Computed values

As measured, Cs3Sb2Cl9 (Pnma) has an optical gap of 2.86 eV (orthorhombic beta phase, UV-vis absorption). With hybrid DFT (HSE06), we obtain for beta-cesium antimony chloride a calculated minimum direct band gap of 2.98 eV. Calculations on CuCo2Se4 (C2/m) with DFT (r2SCAN) yield a reflectance at 450 nm of 47 %, a reflectance at 550 nm of 55 %, a reflectance at 633 nm of 54 % and a reflectance at 650 nm of 52 %. Calculations on a V$_\text{Zr}$-Ti$_\text{Zr}$ pair in baddeleyite (zirconium oxide) with DFT (r2SCAN) (remark: Ti_Zr–v_Zr can rearrange into a lower defect) yield a lowest energy found relative to the nearest-neighbour configuration for defects 4.56 Å apart in charge state -4 of 0.46 eV. With DFT (r2SCAN), we obtain for Ba$_2$GdRuO$_6$ (Fm$\bar{3}$m, #225) a principal EFG component V$_{zz}$ at the Ba site of 0.177 ×10²¹ V/m², a η$_Q$(Ba) of 0.00, an absolute value of the nuclear quadrupole coupling constant of barium of 1.01 MHz, a highest-frequency Ba NQR line of 0.506 MHz, a principal EFG component V$_{zz}$ at the Gd site of -0.187 ×10²¹ V/m² and a η$_Q$(Gd) of 0.00. With r2SCAN (on a learned potential's structures, which DFT didn't relax again where its forces were small, with any size correction from that potential's own relaxations), we obtain for PbSbF$_7$ (P$\bar{1}$, #2) (ion: F, by: vacancy, directions: 1) (remark: here with no correction for the supercell's size) a diffusion barrier of fluorine vacancies along the easiest route of 0.16 eV. With DD-RSH-CAM, we obtain for Y on Mo's site in 2H-MoS2 (P63/mmc) (remark: further charges may be stable) an acceptor level (0/-) above E$_v$ of 0.14 eV and an acceptor level (0/-) below E$_c$ of 1.34 eV. Calculations on C$_4$H$_{14}$N$_2$O$_{10}$S$_2$V (P$\bar{1}$, #2) with r2SCAN+U+rVV10 shifted to the HSE06 gap yield a real part of the refractive index at 589 nm with the electric field 30° off the b axis of 1.58, an index of refraction at 4° to the a-axis for a wavelength of 589 nm of 1.60 and a 589 nm refractive index for polarization 11° off the c-axis of 1.65. With DFT (r2SCAN), we obtain for Y$_2$WIr$_3$ (P6$_3$/mmc, #194) a real part of the dielectric function at 633 nm of 6.2 and an ε$_2$ at 633 nm of 22.